According to BEEF-vdW, the (0 1 0) facet of ordered Zr0.5Ti0.5MoC2 (space group C2/m) (7.7 Å film) has a density of states within about 0.2 eV of the Fermi energy of 0.608 states/eV per atom.

At the r2SCAN meta-GGA level, amorphous BeO on InAs (remark: a learned potential made the glass; this method failed its lab check) shows a gate dielectric density of 2.383 g/cm3 and an electronic dielectric constant of the gate insulator of 2.650.

According to DFT (PBEsol), a palladium atom occupying a tin lattice site in ζ′-SnAu5 (1 in 4) (remark: doubtful) has an energy of substitution of 0.34 eV.

At the PET-OMat-S+D3(BJ) (machine-learned potential) level, SrBa3AsSe2I (space group Pm) shows a B_0 of 34 GPa.

At the r²SCAN+rVV10 with HSE06 band edges level, a film of PbSe(110) [Fm-3m] on ScVO4(100) [I4_1/amd] shows a VBO (film − the substrate) of 3.64 eV and a CBO (film − the substrate) of -0.192 eV.

According to r²SCAN+U, Fe3OF5 (space group Pm) has an electron density-of-states effective mass of 15 m₀, a CB effective density of states at room temperature of 1.4e+21 cm^-3, an energy of the next same-spin conduction band above the lowest conduction band of 0.01 eV, an energy of the opposite-spin conduction band minimum above the CBM of 0.10 eV, a hole effective mass m_h* of 13 m₀ and an effective hole mass for density of states calculations of 13 m₀.

At the r2SCAN meta-GGA level, SnPd6Y (space group P4/mmm) shows a Sn 5p orbital occupancy per atom of 2.3 and an occupied Sn 5p band centre relative to E_F of -4.38 eV.

At the DFT-LDA level, LiScAgAl (space group F-43m) shows a lowest zone-center optical phonon frequency (negative if imaginary) of 190.2 cm⁻¹.

According to r2SCAN meta-GGA, Cu2PtMg8 (space group C2/m) has a PDOS(E_F) of platinum 5d orbitals per eV per atom of Pt of 0.14 and a PDOS(E_F) of copper 3d orbitals per eV per atom of Cu of 0.041.

According to HSE06 hybrid DFT, D023 InPd3 (+1% biaxial strain in the (100) plane) (remark: without LO-TO splitting) has a highest Γ-point phonon frequency of 196 cm⁻¹.

According to r2SCAN meta-GGA, Zr3TiSn (space group P21/c) has an atomic volume of 21.7 A^3/atom.

According to r²SCAN+U, of the electrons alone, at long wavelengths, wolframite-type MgWO4 (space group P2/c) has a birefringence magnitude of 0.205 and a refractive index of 2.014. Measurements on it find a refractive index of 2.016 (at 1064 nm, middle principal value, prisms).

At the r2SCAN meta-GGA level, an isolated W solute atom in Co6Si2B (space group P-62m) shows an enthalpy of dissolution per W atom of 0.73 eV, a solution energy of W at the solubility limit of 1.22 eV and a change in crystal volume on incorporating a single tungsten impurity of 5.9 Å3.

At the r2SCAN meta-GGA level, silver(III) oxide (space group Fdd2) shows a Fröhlich coupling constant α for electrons of 0.156, an e⁻ polaron binding energy of 9.8 meV, a polaron effective mass m*_p (electron) of 0.94 m₀ and a mean polar LO phonon energy of 62 meV.

According to r²SCAN+rVV10, Mg3Rb4Br10 (space group I4/mmm) has an E_above_hull of 14 meV/atom, a cohesive energy of 3.24 eV/atom and a density ρ of 3.81 g/cm3.

According to r²SCAN+rVV10 with HSE06 band edges, a magnesium atom occupying a copper lattice site in CdCu2GeTe3S (space group Cm) has a transition level ε(+/0) measured from the VBM of 0.74 eV and a transition level ε(+/0) measured down from the CBM of 0.02 eV.